- Ru$_{2}$VMg [Fm-3m]: DFT-r2SCAN shear modulus 86 GPa, Young's modulus 227 GPa
- YAu2 [I4/mmm]: PET-MAD (a learned potential that was trained on r2SCAN), at its own relaxed structure and not DFT's volume 21.0 Å³ per atom
- PaMn$_{2}$Tl$_{3}$S$_{6}$ [C2/m]: DFT-r2SCAN sizes of spin moments (with spin-orbit coupling, Mn) 4.34 μB
- CeCO$_{3}$F [P-62c]: r2SCAN+U shifted to the HSE06 gap refractive index at long wavelengths 1.70, electronic permittivity 2.90, refractive index at 589 nm 1.72, birefringence at long wavelengths 0.067, birefringence at 589 nm 0.070, Abbe number 75; vs observed: refractive index = 1.717 (bastnaesite)
- CdK$_{2}$GeSe$_{4}$ [I-42m]: r2SCAN+rVV10 shifted to the HSE06 gap refractive index at 589 nm (across c) 2.38, refractive index at 589 nm (along c) 2.62
- Al$_{2}$NiFe [P4/mmm]: DFT-PBEsol (remark: without LO-TO splitting) highest zone-center phonon 393 cm⁻¹
- ZnScAlS4 [Imma], at 300 K: DFT-r2SCAN frequency below which heat is carried in 100 nm grains (50%) 70 cm-1, frequency below which heat is carried in 100 nm grains (90%) 191 cm-1
- In$_{3}$Sc$_{7}$ [Immm]: DFT-r2SCAN electrons per atom (filled shells, Sc 3d) 1.8, band centre from the Fermi level (filled shells, Sc 3d) -1.16 eV, electrons per atom (filled shells, In 5s) 1.3, band centre from the Fermi level (filled shells, In 5s) -5.88 eV, electrons per atom (filled shells, In 5p) 2.9, band centre from the Fermi level (filled shells, In 5p) -1.89 eV
- KGaH4 [Pnma], Ba on K's site: r2SCAN with HSE06 band edges transition level above valence band (+1/-1) 4.93 eV, transition level below conduction band (+1/-1) 1.31 eV, transition level above valence band (-1/-3) 6.08 eV, transition level below conduction band (-1/-3) 0.16 eV
- tetragonal Heusler CoRh$_{2}$Sb: DFT-r2SCAN bulk modulus 201 GPa
- PbEu$_{3}$N [Pm-3m]: r2SCAN+rVV10 interband ε2 (3 eV) 11, interband ε2 (5 eV) 6.4
- Cd$_{2}$SiO$_{4}$ [Fddd]: PBE0 bulk modulus 124 GPa; vs observed: bulk modulus = 119.2 GPa (single crystal, 298 K, single-crystal X-ray diffraction in a diamond-anvil cell to 9.51 GPa)
- Mn$_{5}$CuTe$_{8}$ [F-43m]: r2SCAN+rVV10 states at the Fermi level 0.36 per eV per atom
- Ir$_{6}$RuTi [P4/mmm]: DFT-r2SCAN colour CIELAB (L*) 85, colour CIELAB (a*) -1, colour CIELAB (b*) -2, colour CIELAB (C*) 3
- Ti$_{6}$Sr$_{2}$O$_{13}$ [C2/m]: DFT-r2SCAN mean field temperature 175 K, Curie Weiss temperature -68 K
- Ga3AlN3P [Pm]: DFT-r2SCAN (remark: doubtful: the gap is so narrow that the bands may be inverted) electron effective mass 0.21 electron masses
- CdNi$_{5}$P [P4/mmm], cell parameters taken from Ni$_{5}$InP: HSE12s+SOC density of states within about 0.2 eV of the Fermi level 0.362 states/eV per atom
- PdHf$_{2}$ [I4/mmm]: G0W0@r2SCAN lifetime of electrons at 2 eV by G0W0 7.4 fs, inelastic mean free path of electrons at 2 eV by G0W0 2.4 nm, inelastic mean free path of electrons at 5 eV by G0W0 0.7 nm, lifetime of holes at 2 eV by G0W0 3.2 fs, inelastic mean free path of holes at 2 eV by G0W0 1.5 nm
- TeSeO$_{6}$ [R-3], 1:1 superlattice: TASK electron effective mass 0.55 electron masses
- TiVO4 [Cm]: r2SCAN+U highest phonon frequency 893 cm-1, highest longitudinal phonon frequency at gamma 863 cm-1, mean phonon frequency 400 cm-1, Debye temperature of the mean phonon frequency 768 K, widest phonon gap 0 cm-1, zero point energy 74.4 meV/atom
- AgGaTe$_{2}$(101) (I-42d)/Ag$_{2}$SiS$_{3}$(001) (P2$_{1}$/c) junction: r2SCAN+rVV10 work of separation 0.39 J/m², shortest distance across 2.54 Å, interface dipole -0.40 eV
- wurtzite ZnTe [P63mc], In on Zn's site, in the growth that favours it most: r2SCAN+rVV10 with HSE06 band edges (remark: further charges may be stable) formation energy with Fermi level at valence band top (charge +1) -0.53 eV, formation energy with Fermi level at valence band top (charge -1) 2.86 eV
- Au$_{3}$Pt$_{5}$ [Pmmm]: DFT-r2SCAN unscreened plasma energy of free electrons 5.97 eV, least unscreened plasma energy over polarisations 5.28 eV, plasmonic quality −ε1/ε2 at 633 nm 0.85, sunlight absorbed by an opaque piece 26 %, daylight through a 10 nm film 24 %, width of hyperbolic range 0.00 eV
- Al$_{2}$CaO$_{4}$(010) surface [Pna2$_{1}$]: DFT-r2SCAN surface energy 1.15 J/m²
- vacancy-ordered double perovskite Rb$_{2}$TeBr$_{6}$ [Fm-3m], hole-type charge carriers: HSE06+SOC highest power factor over relaxation time (300 K) 21 ×10¹⁰ W/(m K² s), highest power factor over relaxation time (600 K) 30 ×10¹⁰ W/(m K² s), highest power factor over relaxation time (900 K) 34 ×10¹⁰ W/(m K² s)
- LaSr$_{5}$N$_{4}$ [C2/m]: DFT-r2SCAN cohesive energy 3.99 eV/atom, density 4.37 g/cm³
- HfSe [P4/nmm]: rev-vdW-DF2 density of states within about 0.4 eV of the Fermi level 0.483 states/eV per atom
- TaSr$_{2}$Na$_{3}$O$_{6}$ [C2/m]: DFT-r2SCAN mean Bader charge (Na) 0.87 e, mean Bader charge (Sr) 1.55 e, mean Bader charge (Ta) 2.94 e, mean Bader charge (O) -1.44 e
- CsKPb2Cl6 [R3]: DFT-HSE06 calculated band gap 3.57 eV
- Zr$_{2}$HfB$_{6}$ [P6/mmm]: OFR2 density of states within about 0.2 eV of the Fermi level 0.099 states/eV per atom
- In$_{4}$PdNiBa$_{2}$ [Amm2]: DFT-r2SCAN shear modulus 23.1 GPa, Young's modulus 59.3 GPa, Poisson ratio 0.28, density 6.99 g/cm³, hydrostatic bulk modulus 42.8 GPa, universal anisotropy index 0.81
- eta-Ni$_{2}$Nb$_{4}$C: DFT-r2SCAN mean Bader charge (Nb) 0.95 e, mean Bader charge (Ni) -0.93 e, mean Bader charge (C) -1.96 e